First-principles data

FeMoO4 (I41md) was studied in PBE+U, where its volume equals 11 Å³ per atom.
Na4MgBi2 (R3m) was studied in r2SCAN+rVV10, where its net magnetic moment equals 0.0 μB per atom.
alpha-quartz-type beryllium difluoride was studied in GW (G₀W₀@PBE), where its calculated smallest direct gap equals 13.14 eV.
cubic ordered Ge0.875Si0.125 (#215) was studied in r2SCAN+rVV10, where its lowest optical vibration at Γ equals 81 cm⁻¹ and its highest vibration at Γ, with the longitudinal shift equals 390 cm⁻¹.
Within r2SCAN, LiTl2ScF6 (P-3m1) is found to have a net magnetic moment of 0.0 μB per atom.
monoclinic Na5V2F9 (#8) was studied in r2SCAN+U, where its density equals 3.00 g/cm³ and its energy above competing phases equals 56 meV/atom.
Within r2SCAN+rVV10, monoclinic copper dinitrate (Cu(NO3)2) (#14) is found to have a net magnetic moment of 0.0 μB per atom.
BaZnS2 (Pnma) was studied in r2SCAN+rVV10, where its volume equals 24 Å³ per atom.
Within PBEsol, cubic digold sulfide (Au2S) (#224) is found to have a lowest optical phonon at the zone centre (negative if imaginary) of 16.76 cm⁻¹.
Within HSE06, tetragonal Cs4PdSn4 (#86) is found to have a calculated least direct gap of 1.21 eV.
Within PBE, tetragonal MnCo (#141) is found to have a volume of 11 Å³ per atom.
Within r2SCAN, tetragonal strontium diazide (Sr(N3)2) (#140) is found to have a static dielectric constant of 7. Experimentally, Sr(N3)2 (Fddd) has a static permittivity of 8.3.
Within r2SCAN+rVV10, Rb2TcNCl5 (Pnma) is found to have a density of 3.30 g/cm³, an energy above competing phases of 127 meV/atom and a cohesive energy of 3.64 eV/atom.
Within r2SCAN, SiHS (P64) (no spin) is found to have a calculated least direct gap of 3.81 eV.
tetragonal In2AlAsSb2 (#119) was studied in PET-OMat-S (machine-learned potential), where its formation energy equals -0.2 eV per atom.
monoclinic RbSeO2F (#8) was studied in HISS, where its calculated band gap by HISS equals 4.53 eV and its calculated excess of the least direct gap over the band gap by HISS equals 0.00 eV.
CrSeCl (Pmma) (element: Cr) was studied in r2SCAN+U (U by linear response), where its band gap by r2SCAN with its own U alone equals 0.06 eV.
Within r2SCAN, cubic Ba2PaPuO6 (#225) is found to have a largest atomic moment of 4.26 μB, a magnetisation of 0.00 T and a lead of parallel spins over the best other order of -1 meV per magnetic atom.
Within r2SCAN+rVV10, trigonal Cu2PtBr6 (#162) is found to have a density of 6.56 g/cm³, an energy above competing phases of 61 meV/atom and a cohesive energy of 2.90 eV/atom.
Within r2SCAN+rVV10, orthorhombic BaPb2S3 (#71) is found to have a density-of-states mass of the electrons of 1.10 mₑ, an electron mass in the lightest direction of 0.15 mₑ, an electron mass in the heaviest direction of 1.37 mₑ, an electrons' distance to the next band at their edge of 0.59 eV, a density-of-states mass of the holes of 1.00 mₑ and a hole mass in the lightest direction of 0.25 mₑ.
monoclinic KSi2N3 (#14) was studied in r2SCAN+rVV10, where its net magnetic moment equals 0.0 μB per atom.
Within r2SCAN, MgPdPb (F-43m) is found to have a width of the clear window above the lowest plasmon of 0.00 eV, a width of the hyperbolic range of photon energy of 0.00 eV, a chroma C* of 42, a lightness L* of 84, a redness a* of 10 and a yellowness b* of 40.
C14 HfMn2 was studied in PBE, where its largest atomic moment equals 1.13 μB, its magnetisation equals 0.32 T, its size of the spin polarisation at Fermi level equals 40 % and its lead of parallel spins over the best other order equals 2 meV per magnetic atom.
rhombohedral Mn2Hf3O8 (#166) was studied in PBE, where its density equals 7.39 g/cm³, its energy above competing phases equals 162 meV/atom and its cohesive energy equals 6.67 eV/atom.
NiAs-type NiTe (P63/mmc) was studied in RPBE, where its volume equals 19 Å³ per atom. When it is measured, the volume is 18.15 Å³/atom (diffraction).
perovskite-type YRh3B was studied in PBEsol, where its density of states within about 0.2 eV of the Fermi level equals 0.684 states/eV per atom, its shear modulus (Hill average) equals 97.00 GPa, its Young's modulus (Hill average) equals 251.0 GPa, its elastic constant C11 equals 384.1 GPa, its elastic constant C12 equals 112.2 GPa and its elastic constant C44 equals 77.17 GPa.
Within r2SCAN+rVV10, monoclinic Hg2Au4SeS3 (#4) is found to have a density of 9.91 g/cm³ and an energy above competing phases of 16 meV/atom.
Within r2SCAN, tetragonal Y2Co3P4 (#115) is found to have a density of 5.94 g/cm³, an energy above competing phases of 52 meV/atom, a cohesive energy of 5.05 eV/atom and a states at Fermi level of 0.37 per eV per atom.
Within B3LYP, tetragonal GeS2 (I-42d) is found to have a calculated smallest direct gap of 3.986 eV.
Within PBEsol, cubic titanium(IV) oxide (#225) is found to have a mean electronic relative permittivity of 10.03, a long-wavelength refractive index (mean over directions) of 3.167 and a birefringence (extraordinary less ordinary index) of 0.000. In experiments on TiO2 (phase not stated), the refractive index is 2.584 (single crystal) and the size of the birefringence is 0.287 (single crystal). In experiments on TiO2 (rutile, P42/mnm), the electronic permittivity is 7.37 (weighted mean over directions).
Within r2SCAN+rVV10, monoclinic gallium monoselenide (GaSe) (#12) is found to have a density of 5.00 g/cm³, an energy above competing phases of 17 meV/atom and a cohesive energy of 3.53 eV/atom. When GaSe (phase not stated) is measured, the density is 5.03 g/cm³ (298 K).
Within r2SCAN+rVV10, tetragonal RbF3 (#141) is found to have a density of 3.43 g/cm³, an energy above competing phases of 156 meV/atom and a cohesive energy of 2.33 eV/atom.